Computed values

Task: estimate the r²SCAN result for CrFe2Ni5 (space group I4/mmm) ((001)-plane biaxial strain: -2%) (remark: doubtful: it relaxed to a cell whose proportions differ from the given one's by over 8%).
Answer: mean atomic volume 11.3 Å3/atom

Task: estimate the GGA-PBEsol result for Cs2AgAuTe2 (space group P-6m2) (uniaxial [0001] strain of +0.5%).
Answer: lowest optical-branch frequency at the BZ center (negative for an imaginary mode) 30.63 1/cm

Task: estimate the r²SCAN+rVV10 result for Cu2ZnSnTe2Se2 (space group C2).
Answer: average sound velocity vm 2.28 km s⁻¹, highest acoustic velocity v_max over all propagation directions 4.24 km s⁻¹, minimum sound velocity over all directions 1.61 km s⁻¹, polycrystalline acoustic impedance 23.5 MRayl and Cahill minimum thermal conductivity κ_min at 300 K 0.50 W/mK

Q: What does r²SCAN give for YNi2Au3 (space group P-3m1) (remark: the magnetic order is undecided)?
A: The largest local moment is 0.29 μB, the saturation magnetisation μ_0M_s is 0.00 T, the magnitude of the spin polarization at the Fermi level is 0.00 % and the lowest energy among non-FM spin configurations, referenced to FM is -1 meV per magnetic atom.

Q: What does r²SCAN give for NiZnAl2 (space group P42/mnm)?
A: The shear elastic modulus is 69 GPa and the Young's modulus E is 173 GPa.

Task: estimate the optB88-vdW result for titanium aluminum carbide 312 MAX phase.
Answer: bulk modulus B 158 GPa
Experiment gives it a bulk modulus of 165 GPa (295 K).

Q: What does r²SCAN give for Eu6PoO12 (space group R-3)?
A: The valence band edge splitting ΔEv between spin channels is 1.25 eV and the CBM offset between the two spin channels is 0.67 eV.

Task: estimate the r²SCAN result for WMo6Cr (space group P4/mmm).
Answer: mean atomic volume 15.2 Å3/atom